PtTa<sub>4</sub> (Fmmm) by HISS → calculated band gap 0.00 eV
CdCs<sub>4</sub>Ge<sub>2</sub>Zn (C2/m), +1.5% biaxial strain in the (001) plane by hybrid DFT (HSE06) → calculated band gap 0.79 eV
BaIPb (R-3m) by hybrid DFT (HSE06) → calculated band gap 0.00 eV
ordered Sc<sub>0.5</sub>Al<sub>0.5</sub>N (R-3m), +2.25% shear strain between [1-100] and [11-20] by LMBJ → calculated band gap 1.73 eV
bismuth thiophosphate (Ibca) by r2SCANh → calculated band gap 2.46 eV
Ba<sub>2</sub>CuRh<sub>2</sub> (Immm) by DFT (r2SCAN) → calculated band gap 0.00 eV
Ba2ZnSb2 (Cmc21) by hybrid DFT (HSE06) → calculated band gap 0.81 eV
manganese phosphorus triselenide (R-3) by hybrid DFT (HSE06) → calculated band gap 2.42 eV; vs measured: band gap = 2.29 eV (295 K, optical transmission)
Ca3S2Se (Immm) by evGW0@r2SCAN → calculated band gap 4.23 eV
Ga2AlAs3 (I-4m2), at 1.5 GPa by HSE03 → calculated band gap 1.74 eV
Al<sub>2</sub>BiLaO<sub>6</sub> (R3), +3% biaxial strain in the (0001) plane by CAM-B3LYP+SOC → calculated band gap 6.72 eV
silver tetrachloroaurate (C2/m), +4.5% uniaxial strain along [001], other dimensions held by optB88-vdW → calculated band gap 0.76 eV
FrNbS<sub>4</sub> (C2/c) by hybrid DFT (HSE06) → calculated band gap 1.69 eV
PbTe<sub>3</sub> (P4/nmm), (100)-oriented surface, 13.4 Å film by HSE12 → calculated band gap 0.00 eV
SSe<sub>5</sub>Y<sub>6</sub> (C2/m) by hybrid DFT (HSE06) → calculated band gap 0.00 eV
NaSn2SbBr8 (P2/m) by hybrid DFT (HSE06) → calculated band gap 2.04 eV